DFT results

Ca<sub>4</sub>Pd<sub>3</sub> (#12) by DFT (r2SCAN) -> mean Bader charge (Ca) 1.27 e, mean Bader charge (Pd) -1.69 e
amorphous Si2N2O, Ti on Si's site by hybrid DFT (HSE06) (remark: this method failed its lab check in oxides; a learned potential made the glass; the carrier often lies away from the defect) -> standard deviation over sites of the transition level above valence band (+1/0) 0.24 eV
PtSi (#63) by DFT (r2SCAN) -> states at the Fermi level per eV per atom of its element (Pt 5d) 0.14, states at the Fermi level per eV per atom of its element (Si 3p) 0.28
Y<sub>2</sub>Ir<sub>3</sub>PdGa<sub>4</sub> (#115) by DFT (r2SCAN) -> states at Fermi level with spin-orbit coupling 0.48 per eV per atom
CaCuGe<sub>2</sub>O<sub>6</sub> (#15) by r²SCAN+U -> mean Bader basin volume (Ca) 11.5 Å³, mean Bader basin volume (Cu) 11.7 Å³, mean Bader basin volume (Ge) 7.9 Å³, mean Bader basin volume (O) 15.4 Å³
Hf<sub>5</sub>MnRh<sub>4</sub> (#123) by DFT (r2SCAN) -> formation energy -0.74 eV per atom
Ba<sub>2</sub>GaSbS<sub>5</sub> (#62) by r²SCAN+rVV10 -> volume 26.8 Å³ per atom
VNiGe (#62) by DFT (r2SCAN) -> electrons per atom (filled shells, V 3d) 3.9, band centre from the Fermi level (filled shells, V 3d) -1.82 eV, electrons per atom (filled shells, Ni 3d) 8.9, band centre from the Fermi level (filled shells, Ni 3d) -2.54 eV, electrons per atom (filled shells, Ge 4s) 1.4, band centre from the Fermi level (filled shells, Ge 4s) -9.85 eV
KPu<sub>2</sub>Br<sub>8</sub> (#2) by r²SCAN+U -> net magnetic moment 0.82 μB per atom
TiPd2 (I4/mmm), +1% uniaxial strain along [100] by DFT (r2SCAN) -> density of states within about 0.2 eV of the Fermi level 0.601 states/eV per atom, mean Fermi velocity 3.440 10⁵ m/s, uniaxial stress, positive in tension -2.376 GPa
Rh2Si on AlGaSb2(001) by DFT (r2SCAN) -> interface energy 0.315 J/m²
amorphous indium gallium tin oxide (Ga/(In+Ga+Sn) = 0.3, Sn/(In+Ga+Sn) = 0.23) by r²SCAN+rVV10 (remark: a learned potential made the glass) -> mean Born charge (Ga) 2.99 e, mean Born charge (In) 3.31 e, mean Born charge (O) -2.09 e, mean Born charge (Sn) 4.02 e
Ba2SrIn2Sb4 (C2/m) by r²SCAN+rVV10 -> states at the Fermi level 0.095 per eV per atom
Ruddlesden-Popper Ba<sub>2</sub>ZrS<sub>4</sub>, Al<sub>Zr</sub> by hybrid DFT (HSE06) (remark: further charges may be stable; The perfect crystal gains by a distortion that a defect or a carrier set off in another calculation, so it is probably unstable at 0 K, and these numbers are for the undistorted form) -> transition level above valence band (+2/0) 0.11 eV, transition level below conduction band (+2/0) 1.25 eV, transition level above valence band (0/-1) 0.38 eV, transition level below conduction band (0/-1) 0.98 eV
Li<sub>3</sub>ErSb<sub>2</sub> (#164) by DFT (r2SCAN) -> states at the Fermi level 0.010 per eV per atom
Mn<sub>5</sub>Si<sub>2</sub> (#72) by DFT (r2SCAN) -> formation energy -0.27 eV per atom
V<sub>5</sub>Al (#65) by DFT (r2SCAN) -> shear modulus 75.8 GPa, Young's modulus 194 GPa, Poisson ratio 0.28, density 5.59 g/cm³, hydrostatic bulk modulus 144 GPa, universal anisotropy index 0.22
CmMnAsO (#129) by DFT (r2SCAN) -> net moment 0.00 μB per formula unit
W3Mo (Immm) by PBEsol+SOC -> resistivity at 300 K (a) 5.8 μΩ cm, resistivity at 300 K (b) 5.9 μΩ cm, resistivity at 300 K (c) 5.9 μΩ cm
CdHgZn2S4 (Amm2) by hybrid DFT (HSE06) -> calculated band gap 1.97 eV
BaZnOS (#63) by DFT (r2SCAN) -> net magnetic moment 0.00 μB per atom
BaAlSn (#62) by DFT (r2SCAN) -> mean interband ε2 from 800 to 2500 nm 20
K<sub>3</sub>BrCl<sub>2</sub> (#164) by hybrid DFT (HSE06) -> calculated band gap 5.86 eV
PuNBr (#129) by r²SCAN+rVV10 -> mean electron effective mass 3.50 electron masses
ZnGeO<sub>3</sub> ilmenite by a hybrid's calculation of manganese's light (HSE06 ΔSCF on r²SCAN+U's structure, scaled to measurement) -> energy of Mn²⁺'s emission 1.921 eV
VIr<sub>2</sub>Rh (#123), biaxially strained by -2% in the (110) plane by optB88-vdW -> lowest optical phonon at the zone centre (negative if imaginary) 103.7 cm⁻¹
C<sub>16</sub>H<sub>14</sub>O<sub>4</sub>S (#2) by r²SCAN+rVV10 -> hole mass (at 6° from [01−1]) 2.8 m_e, hole mass (at 14° from [011]) 34 m_e
SbSiSe<sub>3</sub> (#148) by r²SCAN+rVV10 -> energy above hull 24 meV/atom, cohesive energy 3.52 eV/atom, density 4.86 g/cm³, formation energy with spin-orbit coupling -0.369 eV/atom
Sc<sub>4</sub>GeTe<sub>2</sub>S (#10) by DFT (r2SCAN) -> mean interband ε2 from 800 to 2500 nm 8.6
ScRhAuZn (#119) by DFT (r2SCAN) -> field gradient Vzz (Zn) -1.83 ×10²¹ V/m², field gradient's asymmetry (Zn) 0.00, quadrupole coupling size (Zn) 5.40 MHz, highest NQR line (Zn) 1.62 MHz
Cs<sub>2</sub>K<sub>2</sub>RuO<sub>4</sub> (#12) by DFT (r2SCAN) -> mean Bader basin volume (Cs) 33.7 Å³, mean Bader basin volume (K) 20.4 Å³, mean Bader basin volume (Ru) 19.7 Å³, mean Bader basin volume (O) 16.5 Å³
Rb<sub>4</sub>Br<sub>2</sub>IClF<sub>4</sub> (#38) by SevenNet-l3i5 (machine-learned potential) (remark: without LO-TO splitting) -> highest zone-center phonon frequency 302 cm⁻¹